Calculated properties

With r2SCAN+rVV10, we obtain for La2Sb (space group I4/mmm, #139) (remark: the magnetic order is undecided) a net magnetic moment μ of 0.3 μ_B/atom.
Calculations on CdPd2(PO4)2 (space group Fddd, #70) with r2SCAN yield a 4d-projected electron count per Cd site in the occupied bands of 10, a cadmium 4d band centre (filled states only, valence band top at zero) of -7.71 eV, a 4d-projected electron count per Pd site in the occupied bands of 8.6, a palladium 4d band centre (filled states only, valence band top at zero) of -1.93 eV, a 3p-projected electron count per P site in the occupied bands of 1.1 and a phosphorus 3p band centre (filled states only, valence band top at zero) of -6.89 eV.
Calculations on Ba2SrNp3N8 (space group R3m, #160) with r2SCAN yield a spin splitting between the valence band edges of 0.02 eV and a spin splitting between the conduction band edges of 0.16 eV.
With r2SCAN+rVV10, we obtain for C9H9CuNO2S (space group P-1) a bulk elastic modulus of 14 GPa.
With HSE06 + spin-orbit coupling, we obtain for Cu2BeGeS4 (space group I-42m, #121) an intrinsic thermopower at 900 K of -223 μV K⁻¹.
Experimentally, unstrained CuInO2 (3-layer polytype, R-3m) has a highest zone-centre phonon of 678 cm⁻¹ (powder, Raman). With HISS, we obtain for 3R-copper indium oxide (+2.4% [11-20]/[1-100] shear strain) (remark: without LO-TO splitting) a maximum zone-center phonon frequency (no LO-TO splitting) of 705 cm⁻¹.
Measurements on undoped Ga2Se3 (β, Cc) find a band gap of 2.04 eV (77 K, indirect, electroabsorption). With HSE06, we obtain for a neutral Ga vacancy in orthorhombic Ga2Se3 (space group Imm2) (45-atom cell) a calculated largest eigenvalue gap in the neighborhood of the Fermi level of 1.141 eV and a maximum local spin moment of 0.775 Bohr magnetons.
With r2SCAN+rVV10 with HSE06 band edges, we obtain for As on the S site in Se2S (space group C2, #5) (optimal growth conditions for forming the defect) an energy of defect formation with the Fermi level at the gap centre of 0.66 eV.
Calculations on SrFe2O6 (space group P-31m) with r2SCAN (remark: not the ground state) yield a formation energy from the elements of -1.8 eV per atom.
With r2SCAN, we obtain for AlAs3O9 (space group Cc, #9) a mean Bader atomic volume of aluminum of 3.2 Å³, a mean Bader atomic volume of arsenic of 7.9 Å³ and a mean Bader atomic volume of oxygen of 15.7 Å³.
With r2SCAN, we obtain for CeU2S5 (space group Pna21, #33) a spin splitting between the valence band edges of 1.40 eV and a spin splitting between the conduction band edges of 0.27 eV.
Calculations on a Pm-3m HoTl(110)/F-43m ZrCoBi(110) stack with r2SCAN+rVV10 yield a shortest interfacial contact distance of 2.57 angstrom and an interface dipole potential step ΔV of -0.01 eV.